Calculated properties

Task: estimate the r²SCAN result for cubic perovskite CsCaF3 (space group Pm-3m).
Answer: max. phonon frequency 454 1/cm, highest longitudinal-optic mode frequency at the Brillouin zone centre 454 1/cm, average phonon frequency ⟨ω⟩ 191 1/cm, first-moment Debye temperature 367 K, largest phonon band gap 26 1/cm and vibrational energy at 0 K 35.5 meV atom⁻¹

Task: estimate the GW (G0W0@HSE06) result for cubic LaAlO3 (remark: doubtful: the result may have an error that comes from the set-up or the analysis).
Answer: optical absorption threshold at 10 per micron 6.476 eV, 193 nm refractive index 2.686 and 193 nm extinction coefficient 0.099
In the lab, LaAlO3 (R-3c) shows a refractive index of 2 (at 1240 nm, spectroscopic ellipsometry).

Q: What does r²SCAN give for a cubic Tb3Cu3Sb4(211) slab (space group I-43d) (Sb-terminated, with Tb beneath)?
A: The vacuum work function is 3.84 eV.

Task: estimate the r²SCAN result for rhombohedral CuZnF6 (space group R-3).
Answer: CIE 1976 lightness 66, CIE 1976 a* coordinate 0.00, CIE b* 1 and CIE 1976 a,b chroma 1

Task: estimate the r²SCAN result for monoclinic Rb3IrF7 (space group Cm).
Answer: atomic volume 18.9 Å³ per atom

Q: What does r²SCAN give for the (0001) surface of Ta4AlC3 (space group P63/mmc) (ending in Ta over C and, on the other side, ending in Al over Ta)?
A: The mean surface excess energy per unit area is 2.56 J/m2 and the azimuthally averaged mean surface stress (tensile > 0) is 1.7 N/m.

Q: What does HSE06 with spin–orbit coupling give for electrons in K2YF5 (space group Pnma)?
A: The maximum PF/τ at 300 K is 3.1 ×10¹⁰ W/(m K² s).

Task: estimate the r²SCAN result for monoclinic Rb3ZnO3 (space group C2/m).
Answer: magnetisation μ0M 0.083 T and DOS spin polarization at EF -100 %

Task: estimate the r²SCAN result for Bi-site Fe (FeBi) in cubic Ba2SnBiO6 (space group Fm-3m) (1 of 4 replaced) (remark: doubtful).
Answer: ΔE_sub -0.95 eV

Q: What does r2SCAN+U give for tetragonal PaUO4 (space group P4/mmm)?
A: The shortest Pa–O distance is 2.33 Å and the shortest U–O distance is 2.41 Å.

Task: estimate the HSE result for tetragonal GaAl2BN4 (space group I-42m) (external pressure of 9 GPa).
Answer: theoretical minimum vertical band gap 4.394 eV

Task: estimate the HSE06+BSE result for CdBiSbF8 (space group Cm) (on the lattice of MgBiSbF8).
Answer: binding energy of the first direct exciton 0.998 eV, lowest bright exciton energy 4.835 eV and n at 589 nm including e–h interaction 1.879